Compound	Space group	Case	Theory	Volume [A^3/atom]	expt.
Ti₂AsF	No. 11	-	r2SCAN+rVV10	14.5	-
GdCu(SeO₃)₂Cl	No. 2	-	r2SCAN+U	15.4	volume = 15.25 Å³/atom (diffraction)
VCo3In2	P4/mmm	-	r2SCAN meta-GGA	14.1	-
CeSeCl	P21/c	-	r2SCAN+rVV10	29.6	-
sodium zinc indium fluoride (NaZnInF₄)	No. 11	-	r2SCAN meta-GGA	14.8	-
manganese cobalt gallium carbide (Mn₂CoGaC)	No. 123	-	r2SCAN meta-GGA	11.8	-
intermetallic Pt₅Cu₃	No. 65	-	EAM (force field)	13.4	-
LiSrIn2Br5	Cmc21	-	r2SCAN+rVV10	31.2	-
intermetallic Ca₂Pd₂In	No. 15	-	HSE06 hybrid DFT	23.4	-
K5HF4	R-3m	-	PET-MAD-S 1.6 (machine-learned potential)	19.4	-
Ni4SnGe3	P21/m	-	r2SCAN meta-GGA	14.2	-
thulium zirconium nickel arsenide (TmZrNi₈As₄)	No. 65	-	r2SCAN meta-GGA	13.4	-
Sc4HfN5	I4/m	-	r2SCAN meta-GGA	11.4	-
UAl2Si	P4/mmm	-	r2SCAN meta-GGA	18.3	-
CrB-type YGe	Cmcm	+1.6% biaxial strain in the (001) plane	HSEsol	22.6	-
intermetallic TaGa	No. 63	-	r2SCAN meta-GGA	16.2	-